Simulation summary

Formula, Space group, Case, Functional, Computed bandgap [eV], expt.
Ba2TeS, P4/mmm, -, GW (G₀W₀@PBE), 2.64, -
U2EuSrO8, "R-3m, no. 166", -, r2SCAN meta-GGA, 0.00, -
Zn2MgO3, "P3m1, no. 156", P3m1 order with 33% unlike pairs, r2SCAN meta-GGA, 1.77, "Zn2MgO3 (alloy, P63mc): band gap = 3.99 eV (film, optical transmission)"
K2TeS2, "Imm2, no. 44", -, DD-r2SCANH with spin-orbit coupling, 2.22, -